tetragonal Pt5Cu in P4/mmm; PET-OMat-S (machine-learned potential); cell volume per atom: 15.0 A^3/atom
L12 PdCu3 in Pm-3m; WC; cell volume per atom: 12.4 A^3/atom [lab value: volume 12.56 Å³/atom (diffraction)]
orthorhombic Sc3GaTe6 in Cmc2_1; r2SCAN+rVV10; cell volume per atom: 28.8 A^3/atom
tetragonal TaNb2 in I4/mmm; r2SCAN; cell volume per atom: 18.0 A^3/atom
trigonal CoF2 in P-31m; r2SCAN+U; cell volume per atom: 11.4 A^3/atom [lab value: CoF2 (P42/mnm): volume 11.68 Å³/atom (293 K, diffraction)]
orthorhombic TaTiC2 in Pmmn; PBEsol; cell volume per atom: 10.4 A^3/atom
CsTiSn2Cl8 in P-1; r2SCAN+U+rVV10; cell volume per atom: 29.2 A^3/atom
LiSbSe2 in Cm; r2SCAN; cell volume per atom: 24.4 A^3/atom